Computed values

[r²SCAN+rVV10] Cs2YUSe4 (space group P2/m): absolute local spin moment on U including SOC = 2.49 μB, net spin moment with SOC = 2.89 μB per formula unit
[r²SCAN+rVV10] Rb2PdI2Br2 (space group Pmm2): zz component of the I electric-field-gradient tensor in its principal axis system = 59.9 ×10²¹ V/m², (V_xx − V_yy)/V_zz at the I site = 0.11, absolute value of the nuclear quadrupole coupling constant of iodine = 997 MHz, max. NQR freq. (I) = 298 MHz, zz component of the Br electric-field-gradient tensor in its principal axis system = 32.2 ×10²¹ V/m², (V_xx − V_yy)/V_zz at the Br site = 0.19
[r²SCAN+rVV10] AlN2H6F3 (space group C2/m, monoclinic): F 2p PDOS per atom integrated over occupied states = 5.7, DOS-weighted average of E − E_VBM over occupied F 2p states = -2.16 eV
[r²SCAN] titanium monoboride (TiB) (space group Pnma, orthorhombic): density = 4.585 g/cm3, average nearest-neighbor distance = 2.082 Å, lattice constant a = 6.112 Å, unit-cell edge length b = 3.049 Å, c = 4.561 Å, mean interatomic distance between titanium and its 7 nearest neighbouring atoms = 2.385 Å; vs measured: density 4.5 g/cm³, a = 6.14, b = 3.06, c = 4.57 Å (polycrystal, Debye-Scherrer X-ray powder diffraction, on the paper's own axes)
[r²SCAN] InAu8Mn2 (space group C2/m, monoclinic): In 5p PDOS per atom integrated over occupied states = 2.5, occupied In 5p band center relative to the Fermi level = -4.30 eV
[a learned potential] non-crystalline Ge38Si16Te16.6S29.4: density = 3.625 g/cm3, atomic number density = 34.840 atoms/nm³, ⟨CN⟩ = 3.092
[r²SCAN] ordered Ba0.25Sr0.75In (space group P4/mmm, tetragonal) (remark: metallic, and in good metals electrons carry most of the heat): ratio of bulk modulus to shear modulus = 1.52, v_l = 3.27 km s⁻¹, shear sound velocity = 1.94 km s⁻¹, average speed of sound = 2.15 km s⁻¹, θ_Debye = 196 K, theoretical minimum κ_L = 0.37 W m-1 K-1
[HSE] Ir3PtAl4 (space group P4/mmm) (remark: doubtful: it includes the strain energy of another functional's geometry): formation energy from the elements = -1.14 eV atom⁻¹